Calculated properties

1. β-SrSi2 (I4_1/amd): PBEsol softest optical mode frequency at q = 0 (negative if unstable) 126.3 cm^-1, direction-averaged CLTE at 300 K 14.09 ×10⁻⁶ K⁻¹, α⊥c(300 K) 15.27 ×10⁻⁶ K⁻¹, αc at 300 K 11.74 ×10⁻⁶ K⁻¹, macroscopic Grüneisen parameter at 300 K 1.411, heat capacity at 300 K under constant pressure 70.05 J/(mol K)
2. TlCuBe2Te4 (Pc): a learned potential, harmonic, on a structure that the potential relaxed and DFT didn't upper-to-lower edge frequency ratio of the lowest phonon band gap (machine-learning potential, 1 if no gap) 2.42, ZPE (MLIP) 36.3 meV/atom, harmonic lattice entropy at 298 K from ML force field phonons 284.8 J/(mol K)
3. K3Sb (P63/mmc): PBEsol softest optical mode frequency at q = 0 (negative if unstable) 37.03 cm^-1, direction-averaged CLTE at 300 K 30.04 ×10⁻⁶ K⁻¹, α⊥c(300 K) 31.11 ×10⁻⁶ K⁻¹, αc at 300 K 27.88 ×10⁻⁶ K⁻¹, macroscopic Grüneisen parameter at 300 K 1.202, heat capacity at 300 K under constant pressure 101.44 J/(mol K)
4. Ti4NbC4N (R-3m): a learned potential, harmonic, on a structure that the potential relaxed and DFT didn't upper-to-lower edge frequency ratio of the lowest phonon band gap (machine-learning potential, 1 if no gap) 1.08, ZPE (MLIP) 81.2 meV/atom, harmonic lattice entropy at 298 K from ML force field phonons 134 J/(mol K)
5. Ta2NbN3 (P-6m2): PBEsol 298.15 K entropy 96.66 J/(mol K)
6. TaN (P-62m): a learned potential, quasi-harmonic to first order, at constant pressure, on a structure that the potential relaxed and DFT didn't heat capacity at constant pressure at 300 K by a learned potential 36.0 J/(mol K); vs experimental value: heat capacity 41 J/(mol K) (ε, hexagonal)
7. YAl2Si2 (P-3m1): PBEsol, quasi-harmonic to first order, at constant pressure, with the electrons' part, if any heat capacity at constant pressure at 300 K by PBEsol 112.5 J/(mol K)
8. rock-salt TiB (Fm-3m): PBEsol direction-averaged CLTE at 300 K 6.306 ×10⁻⁶ K⁻¹, macroscopic Grüneisen parameter at 300 K 1.233, heat capacity at 300 K under constant pressure 38.82 J/(mol K), 298.15 K entropy 32.54 J/(mol K); vs experimental value: TiB (Pnma): linear thermal expansion coefficient 8.6 10⁻⁶/K, standard entropy 30 J/(mol K) (298 K)
9. NaCdSb (P6_3mc), temperature: 300: PET-OMAD, anharmonic (SCPH), at 300 K (on a structure that the potential relaxed and DFT didn't) mean atomic volume at 300 K by SCPH with a machine-learned force field (MLFF) 25.96 Å³/atom, vibrational entropy at 300 K by SCPH in a learned potential 129.6 J/(mol K)
10. LiCuGa (P-3m1): a learned potential, quasi-harmonic to first order, at constant pressure, on a structure that the potential relaxed and DFT didn't heat capacity at constant pressure at 300 K by a learned potential 69.9 J/(mol K)
11. WAlB (Cmcm): a learned potential, harmonic, on a structure that the potential relaxed and DFT didn't upper-to-lower edge frequency ratio of the lowest phonon band gap (machine-learning potential, 1 if no gap) 1.16, ZPE (MLIP) 65.1 meV/atom, harmonic lattice entropy at 298 K from ML force field phonons 57.6 J/(mol K)
12. C (Fd-3m): PET-OMAD-S (machine-learned potential) direction-averaged CLTE at 300 K 1.291 ×10⁻⁶ K⁻¹, macroscopic Grüneisen parameter at 300 K 0.851, heat capacity at 300 K under constant pressure 6.540 J/(mol K), 298.15 K entropy 2.518 J/(mol K); vs experimental value: linear thermal expansion coefficient 1 10⁻⁶/K (293 K, selected literature value), Grüneisen parameter 1.1 (diamond, 298 K, from expansion), heat capacity 6.11 J/(mol K) (diamond, 298 K), standard entropy 2.4 J/(mol K) (diamond, 298 K)